DFT results

r2SCAN meta-GGA gives Fr2KAmF6 (Fm-3m) a theoretical minimum direct band gap of 0.91 eV and a theoretical band gap including spin-orbit coupling of 0.67 eV.

HSE06+SOC gives CaGeSe₂ (Pm) an intrinsic thermopower at 600 K with a scattering rate proportional to the density of states of -55 uV/K and an intrinsic thermopower at 900 K with a scattering rate proportional to the density of states of -165 uV/K.

When K2V3O8 (P4bm) is measured, the highest zone-centre phonon is 972 cm⁻¹ (fresnoite, single crystal, polarised Raman scattering). r2SCAN+U predicts that K2V3O8 (P4bm) (remark: without LO-TO splitting) has a highest-frequency Γ mode without LO–TO splitting of 1009 cm^-1.

r2SCAN+U gives MnAl₂Sb₂(PO₄)₆ (P2₁/c) a me*[010] of 0.55 m_0, an electron effective mass at 5° from c* of 0.63 m_0 and an electron effective mass me* at 5° from a of 1.8 m_0.

When Sn3SSe5 (alloy, P-3m1) is measured, the optical gap is 1.41 eV (300 K, piezoreflectance). HSE06+D3(BJ) predicts that Sn₃SSe₅ (R3) has a theoretical band-gap energy of 1.45 eV.

AFQMC on cohesion (with the RPA's size correction) predicts that β-Ge3N4 (P63/m) has an atomisation energy per atom calculated with AFQMC of 4.67 eV/atom and a relative correlation contribution to the cohesive energy of 50 %.

r2SCAN+rVV10 predicts that C₂₄H₁₂Cl₄O₈S₈ (C2/m) has a theoretical band-gap energy of 0.50 eV.

r2SCAN meta-GGA predicts that Sc₂Pd₃Al₉ (C2/c) has an elastic stiffness C11 of 228 GPa, an elastic stiffness C12 of 80.4 GPa, an elastic stiffness C13 of 62.9 GPa, an elastic stiffness C22 of 227 GPa, an elastic stiffness C23 of 61.2 GPa and an elastic stiffness C33 of 207 GPa.